Compound & Symmetry & System & experiment & Method & Atomic volume [Å3/atom] \\
\hline
AgGaO$_2$ & I$\bar{4}$2d, #122 & uniaxial [110] strain of -2.4% & unstrained AgGaO2 (Pna21): volume = 13.59 Å³/atom (293 K, diffraction) & SevenNet-0 (machine-learned potential) & 14.0 \\
BaSn(PO$_4$)$_2$ & C2/m, #12 & - & volume = 14.13 Å³/atom (293 K, diffraction) & DFT-r2SCAN & 14.2 \\
Ti2AgNiAl2 & P-6m2 & - & - & PET-OMat-S (machine-learned potential) & 15.3 \\
Ba2ZrTiO6 & Fm-3m & - & - & DFT-PBEsol & 13.5 \\